First-principles data

compound & symmetry & system & lab value & functional & remark & intrinsic resistivity at 300 K [μΩ cm] \\
\hline
Ir2RhPt & #99 & - & - & PBEsol & - & 7.0 \\
fcc Au & - & - & resistivity = 2.35 μΩ cm (bulk) & r²SCAN & - & 2.9 \\
HfZrCN & #156 & keeping the HfNbCN lattice & - & PBEsol & - & 19.2 \\
Zr5Sn3S & P63/mcm & - & - & r²SCAN & - & 47.7 \\
VN & #189 & - & VN (cubic (A1), Fm-3m): resistivity = 86 μΩ cm & r²SCAN & - & 20.1 \\
TaHf2N3 & #187 & - & - & PBEsol & - & 34.5 \\
La3AlBr3 & #221 & - & - & PBEsol & - & 25.3 \\
TaTiC2 & P4/mmm & 1 + 1 superlattice & - & r²SCAN & - & 15.3 \\
ScAuGe & #186 & - & resistivity = 60 μΩ cm (polycrystal, 300 K) & PBEsol & doubtful & 53.5 \\
NiAs-type TiSb & #194 & - & - & PBEsol & - & 49.5 \\
Ag & #225 & - & resistivity = 1.63 μΩ cm (bulk) & r²SCAN & - & 1.8 \\
rock-salt TiN & Fm-3m & at 3 GPa & TiN (Fm-3m) at ambient pressure: resistivity = 21.7 μΩ cm (bulk) & r²SCAN & - & 16.0 \\
HfRhCoAl & P4mm & on the lattice of TiRhCoAl & - & r²SCAN & - & 25.4 \\
Hf2Ge & I4/mcm & - & resistivity = 40 μΩ cm (polycrystal, 293 K, four-probe) & PBEsol & - & 22.6 \\
Nb3Sb & Pm-3n & - & resistivity = 70 μΩ cm (single crystal, 295 K, spot-welded leads) & r²SCAN & - & 75.2 \\
HfZrBSi & #123 & - & - & PBEsol & - & 11.5 \\